HSE12s run on Ba2CdB2O6, (100) film, ca. 8 Å thick, outermost barium exchanged for strontium finished: electron affinity = 1.53 eV
r²SCAN run on Sr6In2O (strontium indium oxide) in Fm-3m, #225 finished: mean Bader basin volume V_Bader of Sr = 24.2 Å3, mean Bader basin volume V_Bader of In = 65.5 Å3, mean Bader basin volume V_Bader of O = 16.8 Å3
r²SCAN run on Co-Ni-Ga compound Co2Ni9Ga in P4/mmm, #123 finished: plasma frequency ω_p = 5.02 eV, v_F,rms = 3.84 ×10⁵ m/s, figure of merit ρ_0λ = 9.91 ×10⁻¹⁶ Ω m², min. plasma freq. = 4.39 eV, maximum plasma energy ħω_p = 5.31 eV, electrical resistivity times electron mean free path (ρ·λ) for transport along the best axis = 8.67 ×10⁻¹⁶ Ω m²
r²SCAN run on ScCo2Zn4 in I4/mmm finished: mean Bader basin volume V_Bader of Sc = 11.2 Å3, mean Bader basin volume V_Bader of Co = 13.4 Å3, mean Bader basin volume V_Bader of Zn = 14.7 Å3
r²SCAN run on CaSn(OH)2Br2 in P3m1, #156 finished: conduction-band effective mass parallel to the ab plane = 0.47 m_0, effective electron mass in the c direction = 0.54 m_0
r²SCAN run on PtN2 (platinum nitride) in Pa-3, #205, substitutional Sb on the Pt site (Sb_Pt), on 1 of 16 sublattice sites finished: cell length a = 4.847 Å, average bond length at the dopant site (6 nearest neighbors) = 2.146 Å, change in average atomic volume = 1.659 %
r²SCAN run on Ba4CuAuSb2 (barium copper gold antimonide) in P4/mmm, #123 finished: formation enthalpy = -0.90 eV atom⁻¹
r²SCAN run on SrHfZr2N4 in R-3m finished: RMS Fermi velocity v_F,rms = 7.30 10⁵ m/s, plasma frequency along the a axis = 4.80 eV, plasma frequency along the b axis = 4.80 eV, plasma energy along the c direction = 4.44 eV, plasma frequency anisotropy ω_p,mid/ω_p,min = 1.1
r2SCAN+rVV10 run on Sr5As2P6 in C2/m, #12 finished: pressure coefficient of the band gap dE_g/dP = 63.7 meV/GPa, calculated band gap volume deformation potential = -3.15 eV, calculated rate of change of the minimum vertical gap with the natural logarithm of volume = 1.24 eV, hydrostatic bulk modulus = 49.4 GPa
r²SCAN run on α-MgH2 in P42/mnm (remark: doubtful) finished: mean linear expansion coefficient α at 300 K = 4.968 ppm/K, linear thermal expansivity normal to the c-axis at 300 K = 3.768 ppm/K, linear thermal expansion coefficient parallel to the c axis at 300 K = 7.369 ppm/K, Grüneisen constant γ at 300 K = 0.415
r²SCAN run on Y2GeNbN5 in Cmc21, #36 finished: calculated band gap = 0.59 eV
r2SCAN+rVV10 with HSE06 band edges run on SrMg2As2 (strontium magnesium arsenide) in P-3m1, #164, substitutional Li on the Sr site (Li_Sr), at the chemical potential limit most favorable to the defect finished: defect formation energy with E_F halfway between the VBM and CBM = 0.49 eV
HSE run on AlB2-type CrB2 in P6/mmm, #191 finished: site-resolved spin magnetic moment of Cr = 2.35 Bohr magnetons [measured: ordered moment 0.5 μB (hexagonal C32 (AlB2-type), single crystal, for Cr, neutron scattering)]
r2SCAN with HSE06 band edges run on BaMgF4 (barium magnesium fluoride) in Cmc21, #36, substitutional S on the F site (S_F), Wyckoff 4a (0, 0.08, 0.55), at the chemical potential limit that most favors the defect (remark: further charges may be stable) finished: defect formation energy with E_F halfway between the VBM and CBM = 2.39 eV
r2SCAN+rVV10 run on TlAgZn2Cl6 (thallium silver zinc chloride) in C2/c, #15 finished: Zn quadrupolar coupling magnitude = 8.53 MHz, highest zero-field quadrupole resonance frequency of the Zn nuclei = 2.42 MHz
r2SCAN with HSE06 band edges run on K4SnO4 (potassium tin oxide) in P-1, #2, K-site vacancy (V_K), lattice site 2i, frac. coords [0.26, 0.91, 0.33] (remark: further charges may be stable) finished: PL band width W(300 K) for electron capture by the 0 state = 0.63 eV